Calculated properties

ilmenite-type magnesium metagermanate, under 4 GPa / DFT-PBEsol / lattice constant a 4.932 Å / c-axis lattice parameter 13.63 Å / theoretical density 5.030 g/cm3 / average nearest-neighbour interatomic distance 1.890 Å / minimum distance from Ge to its nearest neighbors 1.862 Å / longest Ge bond length in the first coordination shell 1.951 Å [experiment: MgGeO3 (R-3) at ambient pressure: a = 4.938, c = 13.743 Å (diffraction); MgGeO3 (ilmenite, R-3) at ambient pressure: density = 4.97 g/cm³]
Cu₂MgO₄ [Fd3̄m] / DFT-PBEsol / site magnetic moment (max.) 0.88 μ_B / volume magnetization μ_0M 0.00 T / FM stabilisation energy against the most favourable competing order -25 meV per magnetic atom
CuNi₇ [Fm3̄m] / revPBE / DOS near E_F (about ±0.2 eV) 1.322 states/eV per atom / degree of spin polarisation around E_F -73.29 % / highest spin moment of any atom 0.621 μ_B
MgNaSb [P4/nmm] / DFT-r2SCAN / rigidity modulus 18 GPa / E 45 GPa
Li₂N₂Th [P3̄m1] / DFT-r2SCAN / theoretical density 6.99 g/cm3 / decomposition energy (negative if stable) -117 meV/atom / E_coh 4.94 eV/atom [experiment: Li2N2Th (P-3): density = 6.95 g/cm³ (X-ray density)]
AlGa₂P₂Sb [P3m1] / DFT-PBE / V/N 24.1 Å^3/atom
cobaltous chloride [Cmce] / DFT-HSE06 / calculated smallest direct band-gap energy E_g,dir 4.19 eV [experiment: CoCl2 (R-3m): optical gap = 3.35 eV (single crystal, charge-transfer absorption edge)]
dibarium nitride [R3̄m] / SevenNet-l3i5 (machine-learned potential) (remark: without LO-TO splitting) / highest phonon wavenumber at q = 0 (without LO–TO splitting) 203 cm⁻¹
O₆Pb₂SnZr [P4mm] / revPBE (remark: doubtful) / directionally averaged hole effective mass (harmonic mean) 0.774 m_e
ZrSi3O8 [P3m1] / BLYP / directionally averaged hole effective mass (harmonic mean) 1.721 m_e
hexagonal strontium nickelate [P6₃/mmc] / DFT-r2SCAN / theoretical density 5.44 g/cm3 / E_coh 4.93 eV/atom
Ba₂F₅IMn [C2/m] / DFT-r2SCAN / site magnetic moment (max.) 4.15 μ_B / volume magnetization μ_0M 0.00 T / FM stabilisation energy against the most favourable competing order -16 meV per magnetic atom